Within DFT-r2SCAN, Sc₆Zn₅Sn in Cmmm is found to have an energy of formation of -0.45 eV/atom.
Interstitial Li in IrF3 in R-3c was studied in DFT-HSE06 (remark: further charges may be stable), where its transition level above valence band (+1/0) equals 2.29 eV and its transition level below conduction band (+1/0) equals 0.94 eV.
Within DFT-r2SCAN, gamma-BaP₂O₆ is found to have an electrons per atom (filled shells, Ba 5p) of 6.0, a band centre from the valence band top (filled shells, Ba 5p) of -9.65 eV, an electrons per atom (filled shells, P 3p) of 1.1, a band centre from the valence band top (filled shells, P 3p) of -5.34 eV, an electrons per atom (filled shells, O 2p) of 5.1 and a band centre from the valence band top (filled shells, O 2p) of -2.59 eV.
Ba₄Bi₃ in I-43d was studied in DFT-r2SCAN, where its resistivity rise at 300 K equals 0.34 % per K, its resistivity at 77 K equals 47 μΩ cm, its resistivity of 8nm wire along best of three axes at 300 K equals 280 μΩ cm, its current weighted mean free path at 300 K equals 4.1 nm, its Drude lifetime at 300 K equals 9.5 fs and its electronic thermal conductivity by Wiedemann Franz at 300 K equals 3.6 W/(m K).
CsCu₄Se₃ in P4/mmm was studied in DFT-r2SCAN, where its states at the Fermi level per eV per atom of its element (Cu 3d) equals 0.41 and its states at the Fermi level per eV per atom of its element (Se 4p) equals 0.61.
amorphous Ta84Si16 oxide was studied in r2SCAN+rVV10 (remark: a learned potential made the glass), where its density equals 6.43 g/cm³.
SrPd₃Zn₂ in P6/mmm was studied in DFT-r2SCAN, where its plasma frequency equals 5.24 eV, its rms Fermi velocity equals 8.32 ×10⁵ m/s, its resistivity times mean free path equals 15.7 ×10⁻¹⁶ Ω m², its lowest plasma frequency equals 3.58 eV, its highest plasma frequency equals 7.54 eV and its resistivity times mean free path along best axis equals 8.52 ×10⁻¹⁶ Ω m².
C₁₃H₁₆Br₂Zr in P-1 was studied in r2SCAN+rVV10, where its elastic constant (C44) equals 6.9 GPa, its elastic constant (C55) equals 5.5 GPa, its elastic constant (C66) equals 7.1 GPa, its elastic constant (C14) equals -1.2 GPa, its elastic constant (C15) equals -0.4 GPa and its elastic constant (C16) equals 0.4 GPa.
Within PET-OMAD-S (machine-learned potential), BaC₂ in C2/m (remark: without LO-TO splitting) is found to have a top optical phonon of 1845 cm-1. Experiment gives BaC2 (I4/mmm) a highest zone-centre phonon of 1832 cm⁻¹ (powder).
Nb₅Ga₂C₃ in R-3m (in the unit cell of V₅Ga₂C₃) was studied in DFT-PBEsol, where its density of states within about 0.2 eV of the Fermi level equals 0.219 states/eV per atom.
Sm2Mn2O7 in Fd-3m was studied in DFT-r2SCAN, where its density equals 6.84 g/cm³ and its energy above competing phases equals -20 meV/atom.
CdSnCl4 in P2/m was studied in DFT-HSE06, where its theoretical least direct gap equals 4.01 eV, its theoretical band gap with spin-orbit coupling equals 3.69 eV and its theoretical least direct gap with spin-orbit coupling equals 3.96 eV.